## MoPd2Ag [P4/mmm]
r2SCAN meta-GGA results
hull distance: 25 meV/atom
E_coh: 4.22 eV atom⁻¹
N(EF): 0.55 per eV per atom
bare electronic specific heat coefficient γ: 5.20 mJ/(mol K²)
crystal density: 11.18 g/cm3

## Bi2Mo3O12 [P21/c]
r2SCAN meta-GGA results
entropy of lattice vibrations at 50 K: 44 J/(mol K)
entropy of lattice vibrations at 100 K: 124 J/(mol K)
entropy of lattice vibrations at 200 K: 270 J/(mol K)
entropy of lattice vibrations at 298 K: 388 J/(mol K)
entropy of lattice vibrations at 600 K: 638 J/(mol K)
entropy of lattice vibrations at 1000 K: 843 J/(mol K)

## Ru4RhGa5 [P4/mmm]
r2SCAN meta-GGA results
hull distance: 8 meV/atom
E_coh: 4.90 eV atom⁻¹
N(EF): 0.70 per eV per atom
bare electronic specific heat coefficient γ: 16.5 mJ/(mol K²)
crystal density: 10.55 g/cm3

## a-Al26.6Sr11.2Si3.7O58.5
r2SCAN+rVV10 results
remark: a learned potential made the glass
vibrational entropy at room temperature: 2.07 k_B per atom
zero-point energy: 82.8 meV/atom

## a-GaGeTe (atomic ratio Ga:Ge:Te = 8:14:78)
r2SCAN+rVV10 results
remark: a learned potential made the glass
vibrational entropy at room temperature: 5.81 k_B per atom
zero-point energy: 19.3 meV/atom

## Y3P2Se [P-3m1]
r2SCAN meta-GGA results
hull distance: 0.0 meV/atom
E_coh: 5.62 eV atom⁻¹
N(EF): 0.21 per eV per atom
bare electronic specific heat coefficient γ: 2.94 mJ/(mol K²)
crystal density: 4.84 g/cm3

## TiN [Pm-3m]
PBEsol+DMFT results
Sommerfeld parameter γ: 4.100 mJ/(mol K²)
experiment: TiN (Fm-3m): Sommerfeld coefficient 2.5 mJ/(mol K²) (low-temperature specific heat)

## C4H6O7Sr [P21]
r2SCAN+rVV10 results
isochoric heat capacity CV at T = 50 K: 45 J/(mol K)
isochoric heat capacity CV at T = 100 K: 99 J/(mol K)
isochoric heat capacity CV at T = 200 K: 164 J/(mol K)
isochoric heat capacity CV at T = 298 K: 211 J/(mol K)
isochoric heat capacity CV at T = 600 K: 308 J/(mol K)
isochoric heat capacity CV at T = 1000 K: 367 J/(mol K)

## Sr2MnTiO6 [Fm-3m]
r2SCAN+U results
entropy of lattice vibrations at 50 K: 9 J/(mol K)
entropy of lattice vibrations at 100 K: 45 J/(mol K)
entropy of lattice vibrations at 200 K: 128 J/(mol K)
entropy of lattice vibrations at 298 K: 199 J/(mol K)
entropy of lattice vibrations at 600 K: 352 J/(mol K)
entropy of lattice vibrations at 1000 K: 474 J/(mol K)

## ScVB4 [P6/mmm]
PET-OMAD-S (machine-learned potential) results
entropy (298.15 K): 64.20 J/(mol K)

## Ca3Cu2Ge4 [C2/m]
r2SCAN meta-GGA results
hull distance: 37 meV/atom
E_coh: 3.82 eV atom⁻¹
N(EF): 0.36 per eV per atom
bare electronic specific heat coefficient γ: 7.65 mJ/(mol K²)
crystal density: 4.91 g/cm3

## WC-type NbN [P-6m2]
r2SCAN meta-GGA results
entropy of lattice vibrations at 50 K: 0.4 J/(mol K)
entropy of lattice vibrations at 100 K: 3.6 J/(mol K)
entropy of lattice vibrations at 200 K: 15.8 J/(mol K)
entropy of lattice vibrations at 298 K: 28.4 J/(mol K)
entropy of lattice vibrations at 600 K: 57.8 J/(mol K)
entropy of lattice vibrations at 1000 K: 81.8 J/(mol K)
experiment: NbN (phase not stated): standard entropy 8.25 cal/(mol K) (298 K)

## YAuSe2 [Pmn2_1]
r2SCAN+rVV10 results
entropy of lattice vibrations at 50 K: 39.2 J/(mol K)
entropy of lattice vibrations at 100 K: 82.0 J/(mol K)
entropy of lattice vibrations at 200 K: 141.2 J/(mol K)
entropy of lattice vibrations at 298 K: 178.8 J/(mol K)
entropy of lattice vibrations at 600 K: 247.2 J/(mol K)
entropy of lattice vibrations at 1000 K: 298.0 J/(mol K)

## LaMn2Al2C [P4/mmm]
r2SCAN meta-GGA results
hull distance: 97 meV/atom
E_coh: 4.46 eV atom⁻¹
N(EF): 0.38 per eV per atom
bare electronic specific heat coefficient γ: 5.46 mJ/(mol K²)
crystal density: 5.31 g/cm3

## Sc4TiIn5 [P4/mmm]
PBEsol+DMFT results
Sommerfeld parameter γ: 34.85 mJ/(mol K²)

## TiMn3 [C2/m]
r2SCAN meta-GGA results
E_coh: 3.56 eV atom⁻¹
N(EF): 0.60 per eV per atom
bare electronic specific heat coefficient γ: 5.68 mJ/(mol K²)
crystal density: 6.19 g/cm3

## Ag4Zn2Sn [I4/mmm]
r2SCAN meta-GGA results
hull distance: 117 meV/atom
E_coh: 2.44 eV atom⁻¹
N(EF): 0.29 per eV per atom
bare electronic specific heat coefficient γ: 4.76 mJ/(mol K²)
crystal density: 8.92 g/cm3
E_form (SOC): 0.087 eV atom⁻¹

## TeO3 [R-3c]
r2SCAN meta-GGA results
entropy of lattice vibrations at 50 K: 2.0 J/(mol K)
entropy of lattice vibrations at 100 K: 11.2 J/(mol K)
entropy of lattice vibrations at 200 K: 37.6 J/(mol K)
entropy of lattice vibrations at 298 K: 62.4 J/(mol K)
entropy of lattice vibrations at 600 K: 119.6 J/(mol K)
entropy of lattice vibrations at 1000 K: 167.6 J/(mol K)
experiment: standard entropy 63.48 J/(mol K) (298 K)

## LaRuPtSi2 [P4/nmm]
PBEsol+DMFT results
Sommerfeld parameter γ: 5.435 mJ/(mol K²)

## Y2MgSn9 [P4/mmm]
r2SCAN meta-GGA results
hull distance: 116 meV/atom
E_coh: 3.51 eV atom⁻¹
N(EF): 0.44 per eV per atom
bare electronic specific heat coefficient γ: 12.5 mJ/(mol K²)
crystal density: 6.82 g/cm3
E_form (SOC): -0.234 eV atom⁻¹

## Y2NiSe [Cmcm]
r2SCAN meta-GGA results
hull distance: 46 meV/atom
E_coh: 5.04 eV atom⁻¹
N(EF): 0.76 per eV per atom
bare electronic specific heat coefficient γ: 7.12 mJ/(mol K²)
crystal density: 5.89 g/cm3

## Ag9ZnGa2 [P4/mmm]
r2SCAN meta-GGA results
hull distance: 36 meV/atom
E_coh: 2.74 eV atom⁻¹
N(EF): 0.30 per eV per atom
bare electronic specific heat coefficient γ: 8.4 mJ/(mol K²)
crystal density: 9.70 g/cm3

## LaSn [Cmcm]
r2SCAN meta-GGA results
isochoric heat capacity CV at T = 50 K: 26.8 J/(mol K)
isochoric heat capacity CV at T = 100 K: 42.0 J/(mol K)
isochoric heat capacity CV at T = 200 K: 47.6 J/(mol K)
isochoric heat capacity CV at T = 298 K: 48.8 J/(mol K)
isochoric heat capacity CV at T = 600 K: 49.6 J/(mol K)
isochoric heat capacity CV at T = 1000 K: 49.8 J/(mol K)

## Sc2RhPtIn4 [Amm2]
r2SCAN meta-GGA results
hull distance: 62 meV/atom
E_coh: 4.28 eV atom⁻¹
N(EF): 0.52 per eV per atom
bare electronic specific heat coefficient γ: 9.84 mJ/(mol K²)
crystal density: 8.60 g/cm3
E_form (SOC): -0.685 eV atom⁻¹

## ceria (CeO2) [Fm-3m]
r2SCAN meta-GGA results
volume V at room temperature: 13.57 Å3/atom
ρ(300 K): 7.02 g/cm3
static bulk modulus B0: 192 GPa
bulk modulus at 0 K: 187 GPa
bulk modulus at room temperature: 183 GPa
isobaric heat capacity at room temperature: 63.6 J/(mol K)
experiment: volume 13.19 Å³/atom (295 K, diffraction), density 7132 kg/m³ (296 K), bulk modulus 230 GPa (fluorite), heat capacity 61.5 J/(mol K) (298 K)

## Zr2Fe21B6 [Fm-3m]
r2SCAN meta-GGA results
hull distance: 91 meV/atom
E_coh: 5.23 eV atom⁻¹
N(EF): 0.52 per eV per atom
bare electronic specific heat coefficient γ: 35.4 mJ/(mol K²)
crystal density: 7.44 g/cm3

## Cs3Pb2NpSe6 [C2/m]
r2SCAN+rVV10 results
hull distance: 0.0 meV/atom
E_coh: 3.70 eV atom⁻¹
N(EF): 0.30 per eV per atom
bare electronic specific heat coefficient γ: 8.4 mJ/(mol K²)
crystal density: 6.23 g/cm3
E_form (SOC): -1.179 eV atom⁻¹

## Sb4Te2S [R-3m]
r2SCAN+rVV10 results
hull distance: 15 meV/atom
E_coh: 2.88 eV atom⁻¹
N(EF): 0.009 per eV per atom
bare electronic specific heat coefficient γ: 0.14 mJ/(mol K²)
crystal density: 6.04 g/cm3
E_form (SOC): -0.117 eV atom⁻¹

## TaNi [P4/mmm]
PBEsol+DMFT results
Sommerfeld parameter γ: 5.028 mJ/(mol K²)

## CrVO4-type AlPO4
DFT (PBEsol) results
softest optical mode frequency at q = 0 (negative if unstable): 220.2 cm⁻¹
direction-averaged CLTE at room temperature: 7.933 10⁻⁶/K
macroscopic Grüneisen parameter at room temperature: 1.080
isobaric heat capacity at room temperature: 92.40 J/(mol K)
entropy (298.15 K): 69.54 J/(mol K)
experiment: AlPO4 (berlinite, P3121): heat capacity 93.2 J/(mol K) (single crystal, 298 K); AlPO4 (hexagonal, P3121): standard entropy 90.8 J/(mol K) (298 K); AlPO4 (high cristobalite, cubic, F-43m): linear thermal expansion coefficient 1.93 10⁻⁶/K (above transition at 202 C, high-temperature XRD); AlPO4 (α-quartz type, P3121): Grüneisen parameter 0.608 (298 K, ultrasonic pulse)

## Ba2Zn4AlSi3 [P-4m2]
r2SCAN meta-GGA results
hull distance: 43 meV/atom
E_coh: 3.07 eV atom⁻¹
N(EF): 0.23 per eV per atom
bare electronic specific heat coefficient γ: 5.5 mJ/(mol K²)
crystal density: 5.17 g/cm3

## BaRhZn2 [R3m]
PBEsol+DMFT results
Sommerfeld parameter γ: 3.940 mJ/(mol K²)